{"formula": "HI₂La", "sg": "P6₃/mmc, no. 194", "xc": "DFT (LDA)", "remark": "doubtful: it includes the strain energy of another functional's geometry", "formation energy per atom [eV per atom]": -1.63}
{"formula": "Bi₄Cl₃ISe₄", "sg": "Pm, no. 6", "xc": "DFT-PBEsol", "formation energy per atom [eV per atom]": -0.62}
{"formula": "CdEr₂S₄ spinel", "xc": "vdW-DF3-opt2", "formation energy per atom [eV per atom]": -1.75}
{"formula": "GePd₅Sb", "sg": "P4/mmm, no. 123", "xc": "optB88-vdW", "formation energy per atom [eV per atom]": -0.40}
{"formula": "Ag₂Hf₃Pd", "sg": "P4/mmm, no. 123", "xc": "DFT-PBEsol", "formation energy per atom [eV per atom]": -0.17}
{"formula": "CoO₄Ta", "sg": "I4₁md, no. 109", "xc": "r²SCAN+U", "formation energy per atom [eV per atom]": -2.30}
{"formula": "Cu6GaAl3", "sg": "P21/m", "xc": "DFT-r2SCAN", "formation energy per atom [eV per atom]": -0.19}
{"formula": "LiBi2MnO6", "sg": "R3", "xc": "r²SCAN+U", "formation energy per atom [eV per atom]": -1.59}
{"formula": "GaNi₈Sc₃", "sg": "R3m, no. 160", "xc": "DFT-r2SCAN", "formation energy per atom [eV per atom]": -0.45}
{"formula": "Ba2CN2Cl2", "sg": "C2/m", "xc": "WC", "formation energy per atom [eV per atom]": -1.62}
{"formula": "ordered Ba₀.₇₅Sr₀.₂₅Mg", "sg": "P4/mmm, no. 123", "xc": "r²SCAN+D4", "remark": "doubtful: it includes the strain energy of another functional's geometry", "formation energy per atom [eV per atom]": -0.05}
{"formula": "As₂Sr₂Zn", "sg": "Cmc2₁, no. 36", "xc": "r²SCAN+rVV10", "formation energy per atom [eV per atom]": -1.15}
{"formula": "Cu₄HfIr", "sg": "F4̄3m, no. 216", "xc": "DFT-r2SCAN", "formation energy per atom [eV per atom]": -0.30}
{"formula": "NbSbTi", "sg": "I4mm, no. 107", "xc": "r²SCAN+rVV10", "remark": "doubtful: it includes the strain energy of another functional's geometry", "formation energy per atom [eV per atom]": -0.40}
{"formula": "V2PdSi2", "sg": "P4/mbm", "xc": "SevenNet-l3i5 (machine-learned potential)", "formation energy per atom [eV per atom]": -0.44}
{"formula": "Mg₃SSeTe", "sg": "Cm, no. 8", "xc": "SevenNet-0 (machine-learned potential)", "formation energy per atom [eV per atom]": -1.17}
{"formula": "AgLiPd₂Zr₂", "sg": "Amm2, no. 38", "xc": "BEEF-vdW", "formation energy per atom [eV per atom]": -0.36}
{"formula": "Cu3Au-type Cu₃Pt", "xc": "r²SCAN-L", "formation energy per atom [eV per atom]": -0.15, "lab value": "formation enthalpy -43.19 kJ/mol (powder, direct synthesis calorimetry)"}
{"formula": "Al₄AuZn", "sg": "I4₁/amd, no. 141", "xc": "r²SCAN+rVV10", "formation energy per atom [eV per atom]": -0.22}
{"formula": "Ta6PtAl", "sg": "Pm-3", "xc": "BLYP", "remark": "doubtful: it includes the strain energy of another functional's geometry", "formation energy per atom [eV per atom]": -0.24}
{"formula": "AlCrN₂Ti₄", "sg": "P6̄m2, no. 187", "xc": "DFT-r2SCAN", "formation energy per atom [eV per atom]": -1.09}
{"formula": "N₃Sc₂Ti", "sg": "P3̄m1, no. 164", "xc": "RPA@r²SCAN", "formation energy per atom [eV per atom]": -1.97}
{"formula": "Al₃C₃W₄Zr₂", "sg": "C2/c, no. 15", "xc": "DFT-r2SCAN", "formation energy per atom [eV per atom]": -0.41}
{"formula": "Cu₂O", "sg": "Pn3̄m, no. 224", "xc": "DFT-r2SCAN", "formation energy per atom [eV per atom]": -0.49, "lab value": "formation enthalpy -167 kJ/mol (Cu2O type, 298 K)"}
{"formula": "half-Heusler GeHfPt", "sg": "F4̄3m, no. 216", "xc": "DFT-r2SCAN", "formation energy per atom [eV per atom]": -1.07}
{"formula": "Br₈InLaSn₂", "sg": "P2/m, no. 10", "xc": "r²SCAN+rVV10", "formation energy per atom [eV per atom]": -1.22}
{"formula": "Mo₄O₁₇Sb₂", "sg": "P1̄, no. 2", "xc": "DFT-r2SCAN", "formation energy per atom [eV per atom]": -1.85}
{"formula": "AlSi₆", "sg": "R3̄m, no. 166", "xc": "DFT-r2SCAN", "formation energy per atom [eV per atom]": 0.11}
{"formula": "Hf₆Ir₅Nb", "sg": "Cmmm, no. 65", "xc": "DFT-r2SCAN", "formation energy per atom [eV per atom]": -0.87}
{"formula": "CuPtSb₂", "sg": "P3̄m1, no. 164", "xc": "WC", "formation energy per atom [eV per atom]": -0.17}
{"formula": "Ca₂N", "sg": "R3̄m, no. 166", "xc": "vdW-DF-cx", "formation energy per atom [eV per atom]": -0.89}
{"formula": "Au₃CuNi₈", "sg": "P6̄m2, no. 187", "xc": "DFT-r2SCAN", "formation energy per atom [eV per atom]": 0.24}